Q: What does hybrid DFT (HSE06) give for C13H13NO3S [P2_1, monoclinic]?
A: The calculated band-gap energy is 4.6 eV.

Q: What does HSE03 give for TaNb4 [I4/m, tetragonal]?
A: The V/N is 18 Å3/atom.

Task: estimate the DFT (r2SCAN) result for Bi2MgRuO6 [P2_1/c, monoclinic].
Answer: magnetic moment 0.0 Bohr magnetons per atom

Q: What does DFT (r2SCAN) give for ThNCl [P4/nmm]?
A: The lattice parameter a is 4.089 angstrom and the c-axis length is 7.008 angstrom.
As measured, it has a = 4.095, c = 6.901 Å (X-ray diffraction).